Q: What does r2SCAN give for CaZnGa2 in Cmcm?
A: The shear modulus is 29.7 GPa, the Young's modulus is 76.2 GPa, the Poisson ratio is 0.28, the density is 5.28 g/cm³, the hydrostatic bulk modulus is 58.4 GPa and the universal anisotropy index is 2.0.

Task: estimate the r2SCAN+rVV10 result for LiCrTe₂ in No. 227.
Answer: shear modulus 29 GPa and Young's modulus 71 GPa

Q: What does r2SCAN+U give for Fe2VO5 in C2/c?
A: The largest altermagnetic splitting is 0.45 eV, the mean altermagnetic splitting is 0.163 eV and the lead of the best altermagnetic order over the best other is 19.5 meV per magnetic atom.

Q: What does r2SCAN give for Ti₄WRu₅ in No. 123?
A: The states at the Fermi level per eV per atom of its element (Ti 3d) is 0.31, the states at the Fermi level per eV per atom of its element (W 5d) is 1.08 and the states at the Fermi level per eV per atom of its element (Ru 4d) is 0.28.

Task: estimate the r2SCAN result for ScFe₄B₂ in No. 65.
Answer: magnetisation 1.31 T and spin polarisation at Fermi level -1 %

Task: estimate the r2SCAN shifted to the HSE06 gap result for magnesium titanate (MgTiO₃) in No. 2.
Answer: onset of direct absorption at 1 per μm 5.36 eV, calculated onset above band gap 0.11 eV, onset of direct absorption at 10 per μm 5.53 eV, direct absorption at 589 nm 0.00 per μm and efficiency of an ideal solar cell 0.5 μm thick by direct absorption 0.0 %

Q: What does LDA give for AgSc₃As₂Se₂ in No. 115?
A: The lowest optical phonon at the zone centre (negative if imaginary) is 15.91 cm⁻¹.

Q: What does HSE06+SOC give for conduction electrons in indium beta-alumina (InAl₁₁O₁₇)?
A: The highest power factor over relaxation time (300 K) is 14 ×10¹⁰ W/(m K² s), the highest power factor over relaxation time (600 K) is 21 ×10¹⁰ W/(m K² s) and the highest power factor over relaxation time (900 K) is 23 ×10¹⁰ W/(m K² s).

Q: What does r2SCAN+rVV10 give for C₁₀H₁₈O₄ in No. 2?
A: The volume is 8 Å³/atom.
Experiment gives C10H18O4 (P-1) a volume of 8.50 Å³/atom (90 K, diffraction).

Task: estimate the r2SCAN result for Mn₂Ir₅GeB₂ in No. 127.
Answer: volume 13 Å³/atom

Task: estimate the r2SCAN result for LaMg₂H₇ in No. 92.
Answer: electrons per atom (filled shells, La 5d) 2.1, band centre from the valence band top (filled shells, La 5d) -2.44 eV, electrons per atom (filled shells, La 4f) 0.2, band centre from the valence band top (filled shells, La 4f) -1.02 eV, electrons per atom (filled shells, H 1s) 1.4 and band centre from the valence band top (filled shells, H 1s) -2.47 eV

Q: What does HSE06 give for Ir2Zn in C2/m?
A: The calculated band gap is 0.0 eV.

Task: estimate the PET-OMat-S (machine-learned potential) result for Ba₂IrNiO₆ in No. 225.
Answer: volume 14 Å³/atom

Q: What does r2SCAN+rVV10 give for a film of cubic NbN(100) on CsCl-type PrCd(100)?
A: The work of separation is 1.95 J/m², the shortest distance across is 2.50 Å and the contact potential is 0.393 eV.

Task: estimate the r2SCAN result for the (001) CaCo₂Ge₂ surface in No. 139 (terminated by Ge over 2 Co).
Answer: work function 4.7 eV

Task: estimate the r2SCAN result for Pd₃Ga₇ in No. 229.
Answer: field gradient Vzz (Pd) -5.56 ×10²¹ V/m², field gradient's asymmetry (Pd) 0.00, quadrupole coupling size (Pd) 88.7 MHz and highest NQR line (Pd) 26.6 MHz